Ti₁₀BaS₁₆ (#2) / DFT (r2SCAN) / net moment: 0.00 μB/atom
Rh₂Co₂Sr₃ (#71) / DFT (r2SCAN) / net moment: 0.00 μB/atom
FeZn₂SbO₆ (#146) / r2SCAN+U / net moment: 0.00 μB/atom
Ca₃O₂ (#11) / DFT (r2SCAN) / net moment: 0.00 μB/atom
PaCo₂Rb₃O₆ (#12) / r2SCAN+U / net moment: 0.50 μB/atom
K₂VO₉S₂ (#9) / r2SCAN+U+rVV10 (remark: the magnetic order is undecided) / net moment: 0.07 μB/atom
MnCo₂Ge (#225) / DFT (LDA) / net moment: 1.25 μB/atom; vs measured: saturation moment per atom = 1.27 μB (low temperature compared to Tc, SQUID magnetometry)
Ga₄CaNaP₄ (#164) / DFT-PBEsol / net moment: 0.00 μB/atom
TlCuSeO₅H (#11) / r2SCAN+rVV10 / net moment: 0.00 μB/atom
PaHSe (#187) / DFT (r2SCAN) / net moment: 0.00 μB/atom
V₄LaCa₃O₁₂ (#6) / r2SCAN+U / net moment: 0.00 μB/atom
CuMnCl3 (R-3) / r2SCAN+U (remark: the magnetic order is undecided) / net moment: 0.00 μB/atom
Hf₂Sc₂₀Ba₄Cs₂Ge₆N₁₇ (#139) / DFT (r2SCAN) / net moment: 0.00 μB/atom
Ni8Sb (I4/mmm) / DFT (r2SCAN) / net moment: 0.42 μB/atom
VCuF₄ (#1) / r2SCAN+U / net moment: 0.28 μB/atom
CoNi (P-6m2) / LDA (VWN) / net moment: 1.15 μB/atom; vs measured: CoNi (alloy, Fm-3m): saturation moment per atom = 1.235 μB (magnetic induction)
NaBiO2 (C2/c) / DFT (r2SCAN) / net moment: 0.00 μB/atom
Fe₃MnZr₂Hf₂ (#99), superlattice with 2/2 periodicity / HISS (remark: doubtful: the cell isn't fully relaxed) / net moment: 0.17 μB/atom
La3ScGe3 (Pnma) / DFT (r2SCAN) / net moment: 0.00 μB/atom
Ga₅CrTi₆ (#71) / DFT (r2SCAN) / net moment: 0.14 μB/atom
MnGa2S4 (Pm) / DFT (r2SCAN) / net moment: 0.00 μB/atom
NpRb₂Br₂Cl₄ (#139) / r2SCAN+rVV10 / net moment: 0.00 μB/atom
Mo₃TiCs₂O₁₂ (#150) / DFT (r2SCAN) / net moment: 0.00 μB/atom
Zn₂Fe₆B (#225) / DFT (r2SCAN) / net moment: 1.62 μB/atom
Pt₅Mn (#65), (010) biaxial strain, ε∥ = +2%, ε⊥ = 0 / hybrid DFT (HSE06) / net moment: 1.04 μB/atom
Ni₂MgO₄ (#59) / r2SCAN+U / net moment: 0.00 μB/atom
CoFe₂Cu₃ (#6), P = 4 GPa / DFT (r2SCAN) / net moment: 1.20 μB/atom
Fe₂V₃ (#123) / DFT (r2SCAN) / net moment: 0.27 μB/atom
Rh₂Ni₆Cr (#12) / DFT (r2SCAN) / net moment: 0.25 μB/atom
ordered In₀.₂₅Ga₀.₇₅Se (#156) / r2SCAN+rVV10 / net moment: 0.00 μB/atom
AlTc₃W₂ (#123) / DFT (r2SCAN) / net moment: 0.00 μB/atom
scheelite-type calcium tungstate / r2SCAN+rVV10 / net moment: 0.00 μB/atom